Q: What does SOGGA give for K5PS (P4/mmm)?
A: The elastic constant C33 is 27.48 GPa, the elastic constant C44 is 14.37 GPa, the Poisson's ratio (Hill average) is 0.242, the longitudinal speed of sound in a polycrystal is 4.159 km/s, the transverse speed of sound in a polycrystal is 2.426 km/s and the elastic Debye temperature is 254.2 K.

Q: What does DFT-LDA give for Ir2Si3 (P-3m1)?
A: The elastic constant C33 is 330.5 GPa, the elastic constant C44 is 74.07 GPa, the Poisson's ratio (Hill average) is 0.366, the longitudinal speed of sound in a polycrystal is 5.421 km/s, the transverse speed of sound in a polycrystal is 2.491 km/s and the elastic Debye temperature is 343.6 K.

Q: What does DFT (PBEsol) give for tetragonal Pt3V2 (I4/mmm, tetragonal)?
A: The elastic constant C33 is 439.8 GPa, the elastic constant C44 is 139.1 GPa, the Poisson's ratio (Hill average) is 0.282, the longitudinal speed of sound in a polycrystal is 5.270 km/s, the transverse speed of sound in a polycrystal is 2.904 km/s and the elastic Debye temperature is 399.6 K.

Task: estimate the DFT (PBEsol) result for hexagonal GaIrNb (P-62m, hexagonal).
Answer: elastic constant C33 363.1 GPa, elastic constant C44 96.45 GPa, Poisson's ratio (Hill average) 0.303, longitudinal speed of sound in a polycrystal 5.377 km/s, transverse speed of sound in a polycrystal 2.857 km/s and elastic Debye temperature 383.5 K

Q: What does DFT (PBEsol) give for tetragonal Ag2BaTe2 (I4/mmm, tetragonal)?
A: The elastic constant C33 is 79.94 GPa, the elastic constant C44 is 11.49 GPa, the Poisson's ratio (Hill average) is 0.343, the longitudinal speed of sound in a polycrystal is 3.091 km/s, the transverse speed of sound in a polycrystal is 1.509 km/s and the elastic Debye temperature is 166.6 K.

Task: estimate the BEEF-vdW result for zincblende GaAs (F-43m, cubic).
Answer: elastic constant C33 93.1 GPa, elastic constant C44 49.3 GPa and elastic constant C66 49.3 GPa
Measurements on GaAs (F-43m) find a C44 of 59.6 GPa (cubic, 298 K).

Q: What does r2SCAN meta-GGA give for Li2CaMgCl6 (R3)?
A: The elastic constant C33 is 58.75 GPa, the elastic constant C44 is 18.66 GPa, the Poisson's ratio (Hill average) is 0.287, the longitudinal speed of sound in a polycrystal is 5.061 km/s, the transverse speed of sound in a polycrystal is 2.767 km/s and the elastic Debye temperature is 329.6 K.

Task: estimate the DFT (PBEsol) result for tetragonal Ba2Al4Si3Sn (P-4m2, tetragonal).
Answer: elastic constant C33 111.2 GPa, elastic constant C44 37.00 GPa and Poisson's ratio (Hill average) 0.342

Task: estimate the DFT (PBEsol) result for PtSn4 (P3121).
Answer: elastic constant C33 115.9 GPa, elastic constant C44 32.49 GPa, Poisson's ratio (Hill average) 0.337, longitudinal speed of sound in a polycrystal 3.467 km/s, transverse speed of sound in a polycrystal 1.719 km/s and elastic Debye temperature 199.9 K
As measured, PtSn4 (orthorhombic PtSn4-type, Ccce) has a Debye temperature of 210 K (single crystal, calorimetric, specific heat).

Q: What does DFT (PBEsol) give for CuAu-type IrNb?
A: The elastic constant C33 is 474 GPa, the elastic constant C44 is 147 GPa and the elastic constant C66 is 53.2 GPa.

Task: estimate the r2SCAN+D3 result for eta-Ni2Ti4O.
Answer: elastic constant C33 322 GPa, elastic constant C44 103 GPa and elastic constant C66 103 GPa

Task: estimate the DFT (PBEsol) result for trigonal Au2V4CN (P-3m1, trigonal).
Answer: elastic constant C33 363.8 GPa, elastic constant C44 82.93 GPa, Poisson's ratio (Hill average) 0.304, longitudinal speed of sound in a polycrystal 5.715 km/s, transverse speed of sound in a polycrystal 3.034 km/s and elastic Debye temperature 440.7 K

Q: What does optB88-vdW give for α-InCuSe2?
A: The elastic constant C33 is 71.4 GPa, the elastic constant C44 is 28.7 GPa and the elastic constant C66 is 28.8 GPa.

Q: What does revPBE+D3 give for dhcp La?
A: The elastic constant C33 is 61.7 GPa, the elastic constant C44 is 16.6 GPa and the elastic constant C66 is 18.4 GPa.

Q: What does AM05 give for cubic diamond (C)?
A: The elastic constant C33 is 1075 GPa, the elastic constant C44 is 579 GPa and the elastic constant C66 is 579 GPa.
In the lab, it shows a C44 of 578 GPa (single crystal, 300 K).

Task: estimate the optB86b-vdW result for half-Heusler BiPdGd.
Answer: elastic constant C33 132 GPa, elastic constant C44 36.9 GPa and elastic constant C66 36.9 GPa

Q: What does vdW-DF-cx give for PbHfO3 (Pbam)?
A: The elastic constant C33 is 265 GPa, the elastic constant C44 is 72.9 GPa and the elastic constant C66 is 85.9 GPa.

Q: What does revTPSS give for hexagonal Re2C (P63/mmc, hexagonal)?
A: The elastic constant C33 is 1001 GPa, the elastic constant C44 is 278 GPa and the elastic constant C66 is 266 GPa.

Task: estimate the HSEsol result for pyrite-type PtAs2.
Answer: elastic constant C33 372 GPa, elastic constant C44 88.8 GPa and elastic constant C66 88.8 GPa

Q: What does DFT-LDA give for rhombohedral BiCsSe2 (R3m, rhombohedral)?
A: The elastic constant C33 is 73.16 GPa, the elastic constant C44 is 23.77 GPa, the Poisson's ratio (Hill average) is 0.281, the longitudinal speed of sound in a polycrystal is 3.196 km/s, the transverse speed of sound in a polycrystal is 1.763 km/s and the elastic Debye temperature is 183.7 K.

Q: What does HSE06 hybrid DFT give for tetragonal Sn2NbZrSb2 (P4mm, tetragonal)?
A: The elastic constant C33 is 237.9 GPa, the elastic constant C44 is 58.17 GPa, the Poisson's ratio (Hill average) is 0.232, the longitudinal speed of sound in a polycrystal is 4.979 km/s, the transverse speed of sound in a polycrystal is 2.940 km/s and the elastic Debye temperature is 343.2 K.

Q: What does r2SCAN+D3(BJ) give for rhombohedral C6H18B3Cl6N3Ge3 (R3c, rhombohedral) (at the lattice parameters of C6H18B3Cl6N3Si3)?
A: The elastic constant C33 is 19.81 GPa, the elastic constant C44 is 5.28 GPa and the Poisson's ratio (Hill average) is 0.280.

Task: estimate the revPBE+D3 result for Cs2W3O9(TeO3) (P63).
Answer: elastic constant C33 42.4 GPa, elastic constant C44 20.1 GPa and elastic constant C66 41.9 GPa

Task: estimate the DFT (PBEsol) result for hexagonal SnNi6Sb (P-6m2, hexagonal).
Answer: elastic constant C33 322.7 GPa, elastic constant C44 58.41 GPa, Poisson's ratio (Hill average) 0.330, longitudinal speed of sound in a polycrystal 5.415 km/s, transverse speed of sound in a polycrystal 2.729 km/s and elastic Debye temperature 393.4 K